Q: What does r2SCAN give for Al2CoPt (P4/mmm)?
A: The optical absorption per unit volume of a small spherical particle in water between 400 and 700 nm is 20 μm²/μm³ and the optical absorption per unit volume of a small spherical particle in water between 700 and 1350 nm is 8.7 μm²/μm³.

Q: What does r2SCAN give for yttrium scandate (P2_1/m) (remark: without LO-TO splitting)?
A: The maximum zone-center phonon frequency (no LO-TO splitting) is 630 cm^-1.

Task: estimate the r2SCAN result for Bi3Nb12Ta (Pmmm).
Answer: V_zz(Ta) -4.43 ×10²¹ V/m², asymmetry parameter η of the Ta EFG tensor 0.57, magnitude of C_Q(Ta) 339 MHz and highest-frequency Ta NQR line 70.3 MHz

Task: estimate the r2SCAN result for Mg5Ag6In (Immm).
Answer: modulus of rigidity 31.3 GPa, Young's modulus 82.1 GPa, lateral contraction ratio ν 0.31, crystal density 6.70 g/cm³, bulk modulus 73.6 GPa and universal anisotropy 3.1

Task: estimate the r2SCAN+rVV10 result for a C5H9ErN2O8(100) slab (C222_1) (outermost layer half a plane of H6C4, subsurface 2 H, from the bulk band edges) (remark: 4f levels left out).
Answer: CBM depth below vacuum 2.19 eV

Task: estimate the r2SCAN+SOC result for electron transport in Bi2S4Sn3Te2 (R-3m) (remark: The undoped crystal's own electrons and holes change the coefficient by 10 μV/K or more up to 10¹⁹ per cm³ at 300 K, up to 10¹⁹ at 600 K and up to 10²⁰ at 900 K, and the second set's often at heavier doping and lower temperature too. Those values, of which some even have their sign reversed, hang on the gap, and on giving electrons and holes the same relaxation time. r2SCAN usually makes a gap too narrow. HSE06 gives these bands a gap of 0.12 eV).
Answer: S at carrier concentration 1e+18 cm⁻³ and T = 600 K 42 uV/K and S at carrier concentration 1e+20 cm⁻³ and T = 600 K -95 uV/K

Task: estimate the r2SCAN result for the (010) surface of Ta3W (Immm).
Answer: surface formation energy 2.82 J/m²

Q: What does r2SCAN+SOC give for Al3Fe8Nb (P3m1)?
A: The spin-only magnetisation is 1.26 T.

Task: estimate the r2SCAN result for ordered Y3In0.25Al1.75 (I4/mcm).
Answer: elastic constant C11 114 GPa, elastic constant C12 24.0 GPa, elastic constant C13 34.3 GPa, elastic constant C33 121 GPa, elastic constant C44 44.2 GPa and elastic constant C66 31.7 GPa

Q: What does r2SCAN+rVV10 give for melt-quenched amorphous Se0.94Ge0.06 (remark: a learned potential made the glass)?
A: The specific heat capacity in the harmonic approximation at 500 K is 0.312 J/g·K and the specific heat capacity in the harmonic approximation at 600 K is 0.313 J/g·K.

Q: What does r2SCAN give for GaY (Cmcm)?
A: The average volume per atom is 23.9 Å3/atom.
When it is measured, the volume is 23.79 Å³/atom (diffraction).

Task: estimate the r2SCAN+rVV10 result for KLaS4Si (P2_1/m).
Answer: ΔE_hull 0.0 meV atom⁻¹, atomization energy per atom 4.89 eV per atom and crystal density 3.14 g/cm³
Measurements on KLaS4Si (monoclinic) find a density of 3.127 g/cm³ (single crystal, from X-ray cell).